Simulation summary

Within Stillinger-Weber (force field), ZnCd7Se8 in P3m1 is found to have an elastic stiffness coefficient c44 of 27.01 GPa, a Poisson's ratio (Voigt–Reuss–Hill average) of 0.266, a longitudinal sound velocity vl (polycrystalline) of 4.101 km/s, a vt (polycrystal) of 2.317 km/s and a Debye characteristic temperature from elastic data of 255.8 K. Within r2SCAN+U, Sr2CoTeO6 in P21/c (at 300 K) is found to have a κph of 2.6 W/m-K, a κL (isotopically pure) of 2.6 W/m-K, a lattice thermal conductivity at a grain size of 100 nm of 2.2 W/m-K, a phononic thermal diffusivity of 1.0 mm²/s, an isochoric heat capacity Cv of 2.63 MJ/(m³ K) and a mode-heat-capacity-weighted average anharmonic linewidth as a percentage of frequency of 2.9. plutonium (Pu) in P6_3/mmc was studied in r2SCAN, where its reflectivity for light of wavelength 450 nm equals 64 %, its reflectivity for light of wavelength 550 nm equals 64 %, its reflectivity for light of wavelength 633 nm equals 68 % and its reflectivity for light of wavelength 650 nm equals 68 %. Pd8Ga2Te in Immm was studied in r2SCAN, where its interband contribution to ε2 at 0.5 eV equals 83, its interband contribution to ε2 at 0.75 eV equals 55, its interband contribution to ε2 at 1 eV equals 39, its interband contribution to ε2 at 1.25 eV equals 29, its interband contribution to ε2 at 1.5 eV equals 24 and its interband contribution to ε2 at 2 eV equals 21. Within r2SCAN, In2PtTi in Cmcm is found to have a 11 component of the elastic stiffness tensor in Voigt notation of 218 GPa, a 12 component of the elastic stiffness tensor in Voigt notation of 54.7 GPa, a 13 component of the elastic stiffness tensor in Voigt notation of 109 GPa, a 22 component of the elastic stiffness tensor in Voigt notation of 100 GPa, a 23 component of the elastic stiffness tensor in Voigt notation of 87.1 GPa and a 33 component of the elastic stiffness tensor in Voigt notation of 139 GPa. Within r2SCAN, CuPt3Pd4 in C2/m is found to have a Vzz(Cu) of 0.49 ×10²¹ V/m², an asymmetry parameter η of the Cu EFG tensor of 0.53, a modulus of the copper nuclear quadrupole coupling e²Qq/h of 2.59 MHz and a highest nuclear quadrupole resonance frequency of copper of 1.35 MHz. Within r2SCAN, Sc2Ag3 in I4/mmm (at 10 GPa) is found to have a volume per atom of 17.5 Å³/atom. Zn2CuLuTe4 in R3m was studied in HSE06, where its minimum vertical separation between the two lowest conduction bands near the CBM (HSE06, up to 5 eV) equals 0.76 eV and its limited electron density-of-states effective mass (HSE06) equals 0.81 m0. Within r2SCAN, Ru2NbHf in P4/mmm is found to have a net spin magnetisation including spin-orbit coupling of 0.23 μB per formula unit. Within r2SCAN+rVV10, KLiGeCl4 in P21/m is found to have a ΔE_hull of 65 meV/atom, an E_coh of 3.34 eV atom⁻¹ and a ρ of 2.47 g/cm3. Within r2SCAN with spin–orbit coupling, AuAgS in P2_1/m is found to have a spin-splitting energy ΔE (VB) of 0.00 meV, a k-linear spin-splitting coefficient of the valence band of 0.00 eV Å, a spin-orbit-induced spin splitting in the conduction band of 0.00 meV and a k-linear conduction-band spin-splitting coefficient of 0.00 eV Å. Ca2PN3 in Cmc2_1 was studied in PET-MAD-S 1.6+D3(BJ) (machine-learned potential), where its formation energy equals -1.35 eV atom⁻¹. Within MACE-MPA-0 (machine-learned potential), Al5Cu in Pmmm is found to have a volume per atom of 15.5 Å³/atom. Y10Sn3As3 in P-62m was studied in r2SCAN, where its computed band gap equals 0.00 eV. Al3NPAs in Imm2 (biaxial ε∥ = -2%, (001) plane) was studied in r2SCAN, where its longest N–neighbour distance in the first coordination sphere equals 2.014 angstrom and its lattice strain Δd/d0 of the (001) planes equals 2.342 %. Within r2SCAN+rVV10, rhodium monotelluride (10-10) [P6_3/mmc] on rubidium pentasulfide (001) [P2_12_12_1] (remark: this method failed a lab check: work of separation) is found to have a work of interfacial separation of 0.29 J/m^2. Within MS-PBEl, Sn3MgC in Pm-3m is found to have a computed band gap of 0.00 eV. Ir7La3Ge2 in R-3m was studied in r2SCAN, where its formation energy equals -0.73 eV atom⁻¹. Rb3K2PuO6 in C2/m was studied in r2SCAN+U, where its Vzz(K) equals 3.92 ×10²¹ V/m², its asymmetry parameter η of the K EFG tensor equals 0.08, its modulus of the potassium nuclear quadrupole coupling e²Qq/h equals 5.72 MHz and its highest nuclear quadrupole resonance frequency of potassium equals 2.86 MHz. Within r2SCAN, the (11-20) surface of Co3AgCu2 in P3m1 (3.8 Å film) is found to have a surface energy per unit area of 1.79 J/m^2. A titanium vacancy in rutile titanium(IV) oxide in P4_2/mnm (optimal growth conditions for forming the defect) was studied in r2SCAN with HSE06 band edges, where its formation energy ΔEf with the Fermi level at the center of the bandgap equals 2.92 eV. perovskite VRbF3 was studied in HSE06, where its max. abs. magnetic moment per V atom (within atomic spheres) equals 2.29 μ_B. Mn5W(PO4)6 in P1 was studied in r2SCAN+U, where its minimum P–O interatomic distance equals 1.49 angstrom, its minimum W–O interatomic distance equals 1.85 angstrom and its minimum Mn–O interatomic distance equals 1.87 angstrom. Co3Y in C2/m was studied in r2SCAN, where its average DOS within approximately ±0.4 eV of the Fermi level equals 0.913 states/eV per atom, its near-EF spin polarization equals -55.59 % and its maximum atom-resolved spin moment equals 1.873 μ_B. Measurements on Co3Y (R-3m) find an ordered moment of 0.4 μB (single crystal, for Co, polarised neutron diffraction). Within HSE06, the (010) surface of ZrNiGe in Pnma (7.7 Å film) is found to have a computed band gap of 0.00 eV. Within PBEsol, CdZnSe2 in P-4m2 is found to have a min. optical phonon freq. at Γ (imag. as negative) of 50.96 cm^-1. Within r2SCAN, Li3US4 in I4/mmm is found to have a max. atomic-sphere spin moment ms of 1.17 μ_B. Nb3P in P4_2/n was studied in PBEsol, where its ħω_max equals 49 meV. KFrN4 in I4_1/amd was studied in r2SCAN, where its 11 component of the elastic stiffness tensor in Voigt notation equals 60.6 GPa, its 12 component of the elastic stiffness tensor in Voigt notation equals 1.1 GPa, its 13 component of the elastic stiffness tensor in Voigt notation equals 4.1 GPa, its 33 component of the elastic stiffness tensor in Voigt notation equals 40.5 GPa, its 44 component of the elastic stiffness tensor in Voigt notation equals 1.3 GPa and its 66 component of the elastic stiffness tensor in Voigt notation equals 3.8 GPa. Within PBEsol, Ta2Nb7 in C2/m (at 8 GPa) is found to have a computed band gap of 0.00 eV. Within r2SCAN, PdNi6V2 in C2/m is found to have a L* (CIELAB colour) of 88, an a* of 0.00, a CIE 1976 b* coordinate of 0.00 and a C* of 0.00. Tl5Se2Br in I4/mcm was studied in r2SCAN and r2SCAN+rVV10, where its highest polar LO phonon frequency equals 134 cm^-1.